| Crystal | Space group | Case | Functional | Volume per atom [Å³/atom] | experiment |
|---|---|---|---|---|---|
| C14H8ClNO2 | P2_12_12_1 | P = 3 GPa | r2SCAN+D4 | 9.0 | C14H8ClNO2 (P212121) at ambient pressure: volume 10.99 Å³/atom (294 K, diffraction) |
| Ge2TeS6 | C2 | - | r2SCAN+rVV10 | 24.9 | - |
| WFe4Al5 | P4/mmm | - | DFT-r2SCAN | 13.3 | - |
| Ta2Al | I4/mmm | - | DFT-r2SCAN | 17.3 | - |
| gamma-indium(II) selenide | - | P = 4.5 GPa | PET-OMat-S+D3(BJ) (machine-learned potential) | 26.2 | - |
| LaMg3 | P6_3/mmc | - | optB88-vdW | 27.2 | LaMg3 (Fm-3m): volume 26.29 Å³/atom (diffraction) |
| Hf3FeCo2 | P4/mmm | - | DFT-PBEsol | 14.9 | - |
| Ba2O(O2) | C2/m | - | DFT-r2SCAN | 18.5 | - |
| Ba2MgAg | Amm2 | - | DFT-r2SCAN | 40.8 | - |
| In3Ga12Sn | P4/mmm | - | DFT-r2SCAN | 20.5 | - |
| HfTaMn2 | P4/mmm | - | DFT-r2SCAN | 14.8 | - |
| Ta3NbC5 | Cm | - | DFT-PBEsol | 11.8 | - |
| BaFe2C2 | I4/mmm | (001)-plane biaxial strain: +3% | DFT-r2SCAN | 14.3 | - |
| delafossite silver aluminum oxide | R-3m | P = 12 GPa | DFT (LDA) | 10.1 | AgAlO2 (P63/mmc) at ambient pressure: volume 11.09 Å³/atom (diffraction) |
| K3Na2ZnF9 | P-3m1 | - | DFT-r2SCAN | 14.6 | - |
| C22H28N2O4 | P-1 | - | r2SCAN+rVV10 | 8.4 | - |